r²SCAN predicts that Nb$_{5}$S$_{4}$ (space group I4/m, tetragonal) has a real part of the dielectric function at 633 nm of 1.0 and an imaginary part of the dielectric function at 633 nm of 22. r²SCAN predicts that Co2As (space group P-62m) has a formation energy of -0.01 eV/atom. In the lab, Co2As (phase not stated) shows a formation enthalpy of -13.5 kcal/mol, or -0.195 eV/atom (298 K). r²SCAN gives LaPdPtSr (space group Amm2, orthorhombic) an electronic density of states at the Fermi level N(E$_{F}$) of 0.56 per eV per atom. r²SCAN gives F$_{8}$HgK$_{3}$Li$_{2}$ (space group P-3m1, trigonal) a shortest Li–F distance of 1.73 Å, a shortest Hg–F distance of 2.18 Å and a shortest K–F distance of 2.44 Å. r²SCAN gives In$_{2}$LaSc (space group P4/mmm, tetragonal) a V$_{zz}$ at the La nucleus of -6.88 ×10²¹ V/m², an asymmetry parameter of the electric field gradient at La of 0.00, a size of the La NMR quadrupolar coupling C$_{Q}$ of 34.2 MHz, a highest La NQR frequency of 7.34 MHz, a V$_{zz}$ at the Sc nucleus of 0.79 ×10²¹ V/m² and an asymmetry parameter of the electric field gradient at Sc of 0.00. r²SCAN predicts that Au$_{2}$Sc$_{2}$Zr (space group P4/mbm, tetragonal) has a Sc-3d N(E$_{F}$) per eV per Sc atom of 0.77, a Zr-4d N(E$_{F}$) per eV per Zr atom of 1.47 and an Au-5d N(E$_{F}$) per eV per Au atom of 0.067. r2SCAN+D3(BJ) predicts that germanium(IV) bromide (GeBr$_{4}$) (space group C2/c, monoclinic) (under an applied pressure of 8 GPa) has an average electron effective mass of 0.99 mₑ. r²SCAN predicts that Al$_{10}$V (space group Fd-3m, cubic) (at 600 kelvin) (remark: metallic, and in good metals electrons carry most of the heat; the lattice part leaves out scattering by electrons, so may be too high) has a lattice heat conductivity of 1.4 W m-1 K-1, a κ$_{lat}$ without phonon-isotope scattering of 1.4 W m-1 K-1, a κ$_{L}$ at 100 nm grain size of 1.3 W m-1 K-1, a phononic thermal diffusivity of 0.59 mm²/s, a C$_{V}$ of 2.39 MJ/(m³ K) and a heat-capacity-weighted anharmonic linewidth-to-frequency ratio in percent of 5.7. r2SCAN+rVV10 gives amorphous Si70Y16B14 oxide (remark: a learned potential made the glass) a mean Born effective charge of boron of 2.19 e, a mean Born effective charge of oxygen of -1.69 e, a mean Born effective charge of silicon of 3.24 e and a mean Born effective charge of yttrium of 3.49 e. LDA gives antifluorite dirubidium oxide a cell volume per atom of 23.7 Å³/atom. When it is measured, the volume is 25.52 Å³/atom (diffraction). r²SCAN predicts that In$_{2}$Ni$_{9}$V (space group P4/mmm, tetragonal) has a shear modulus of elasticity of 85.9 GPa, a Young's modulus of 224 GPa, a Poisson's ratio of 0.31, a mass density of 9.33 g/cm3, a bulk modulus of 193 GPa and a universal anisotropy of 0.80. r2SCAN with hybrid band edges gives silicon with a Ti$_{0.8}$Ta$_{0.2}$O$_{2.1}$ overlayer (remark: a learned potential made the glass; this method failed its lab check) a hole tunneling barrier of 3.406 eV. r2SCAN + spin-orbit coupling gives electron transport in caesium hexafluorosilicate (Cs$_{2}$SiF$_{6}$) (space group Fm-3m, cubic) a Seebeck coefficient at 600 K and a carrier concentration of 1e+18 cm⁻³ of -500 μV/K, a Seebeck coefficient at 600 K and a carrier concentration of 1e+19 cm⁻³ of -305 μV/K and a Seebeck coefficient at 600 K and a carrier concentration of 1e+20 cm⁻³ of -129 μV/K. r2SCAN+U gives CuRhO3 (space group Cmmm) an electronic density of states at the Fermi level N(E$_{F}$) of 0.50 per eV per atom. r²SCAN predicts that AuPd$_{8}$Si$_{2}$ (space group Immm, orthorhombic) has a cell volume per atom of 14.9 Å³/atom. HSE predicts that BiErK$_{2}$Te$_{4}$ (space group P2/m, monoclinic) (remark: 4f levels left out) has a computed energy band gap of 2.23 eV. r2SCAN with HSE06's shift predicts that amorphous Si88H12 at 2.258 g/cm³ (remark: a learned potential made the glass; this method failed a lab check: refractive index) has an index of refraction (n) for 633 nm light of 4.187. r2SCAN+rVV10 predicts that AuBaGdSSe$_{2}$ (space group Cmcm, orthorhombic) has an absolute local spin moment on Gd including SOC of 6.95 μB. r²SCAN predicts that PrRhSn (space group P-62m) has a mean Bader effective charge Q$_{B}$ of Pr of 1.46 e, a mean Bader effective charge Q$_{B}$ of Rh of -1.26 e and a mean Bader effective charge Q$_{B}$ of Sn of -0.19 e. r²SCAN gives GeSi$_{5}$ (space group P-3m1, trigonal) (+1% strain applied along the [0001] axis) a hole effective mass m$_{h}$* harmonically averaged over directions of 0.201 mₑ, an E(ε) − E(0) of 1.179 meV per atom and a σ (uniaxial, tension positive) of 1.863 GPa. HSE06+D3(BJ) predicts that ZnSiN2 (space group R3m) has a computed smallest valence-to-conduction band gap at the same k-point of 2.095 eV. r²SCAN gives the (02-21) surface plane of BiLa$_{6}$S$_{7}$ (space group R3, rhombohedral) a specific surface energy of 0.61 J/m2. r2SCAN+rVV10 gives the (10-10) surface plane of In$_{2}$Te (space group P-3m1, trigonal) (In termination above Te) an electron work function of 3.89 eV. r2SCAN+rVV10 predicts that Ga2ZrI4Br2 (space group C2/m) has a cell volume per atom of 37.0 Å³/atom. r2SCAN+rVV10 gives C7H8IN (space group P212121) a formation energy relative to the convex hull of 202 meV per atom, an E$_{coh}$ of 4.69 eV/atom, a mass density of 2.12 g/cm3 and an energy of formation including the spin-orbit interaction of -0.049 eV/atom. r²SCAN gives AgAu$_{2}$Ba$_{8}$Pd (space group P2/m, monoclinic) a 44 component of the elastic stiffness tensor in Voigt notation of 8.5 GPa, a 55 component of the elastic stiffness tensor in Voigt notation of 8.7 GPa, a 66 component of the elastic stiffness tensor in Voigt notation of 7.0 GPa, a 15 component of the elastic stiffness tensor in Voigt notation of 0.3 GPa, a 25 component of the elastic stiffness tensor in Voigt notation of 0.4 GPa and a 35 component of the elastic stiffness tensor in Voigt notation of 0.2 GPa. r²SCAN gives Ba$_{2}$InPt$_{2}$ (space group Immm, orthorhombic) a volume-normalised absorption cross-section of a small spherical particle in water over 400–700 nm of 21 μm²/μm³ and a volume-normalised absorption cross-section of a small spherical particle in water over 700–1350 nm of 7.2 μm²/μm³. r²SCAN gives O$_{7}$P$_{2}$Sc (space group P2$_{1}$, monoclinic) an average Bader volume of Sc of 8.4 Å³, an average Bader volume of P of 2.8 Å³ and an average Bader volume of O of 17.4 Å³. r2SCAN+rVV10 gives BiLa$_{3}$Te$_{3}$ (space group R-3, rhombohedral) a formation energy relative to the convex hull of 106 meV per atom, an E$_{coh}$ of 4.86 eV/atom, a mass density of 6.54 g/cm3 and an energy of formation including the spin-orbit interaction of -1.609 eV/atom. r2SCAN+U predicts that Al$_{2}$Li$_{2}$Ni$_{9}$O$_{24}$Zn$_{11}$ (space group P-3m1, trigonal) has a computed energy band gap of 2.51 eV. r2SCAN+D3(BJ)-ATM gives CsGaSe$_{2}$ (space group C2/c, monoclinic) a relative permittivity ε$_{r}$ (electronic contribution, averaged over directions) of 3.986 and a n$_{avg}$ (long-wavelength limit, mean over directions) of 1.996. HISS predicts that CuNiSi$_{2}$Ta (space group I-4m2, tetragonal) (remark: without LO-TO splitting) has a highest-frequency Γ mode without LO–TO splitting of 596 cm^-1.